Within SevenNet-0 (machine-learned potential), antifluorite Li2S (-1.2% biaxial strain in the (111) plane) is found to have a mean atomic volume of 15.3 Å³/atom. Experimentally, unstrained Li2S (Fm-3m) has a volume of 15.62 Å³/atom (diffraction).

RbLaS2 (R-3m) was studied in LAK, where its mean atomic volume equals 31.4 Å³/atom. As measured, RbLaS2 (R-3m) has a volume of 30.54 Å³/atom (293 K, diffraction).

Within PBE, ZrTa2C3 (Immm) is found to have a mean atomic volume of 11.7 Å³/atom.

rock-salt HfC (Fm-3m) was studied in PBE, where its mean atomic volume equals 12.5 Å³/atom.

wurtzite ZnSe (P63mc) (at 0.5 GPa) was studied in PBEsol, where its mean atomic volume equals 22.3 Å³/atom. Experimentally, ZnSe (P63mc) at ambient pressure has a volume of 22.39 Å³/atom (diffraction).

Within SevenNet-0 (machine-learned potential), Y3AlO6 (Cmc2_1) is found to have a mean atomic volume of 13.4 Å³/atom.

Within PBEsol, MoP (P-6m2) (at 4 GPa) is found to have a mean atomic volume of 13.9 Å³/atom. Experiment gives MoP (P-6m2) at ambient pressure a volume of 14.35 Å³/atom (diffraction).

Y2HfGeO7 (Cm) (at 7.5 GPa) was studied in r2SCAN, where its mean atomic volume equals 11.7 Å³/atom.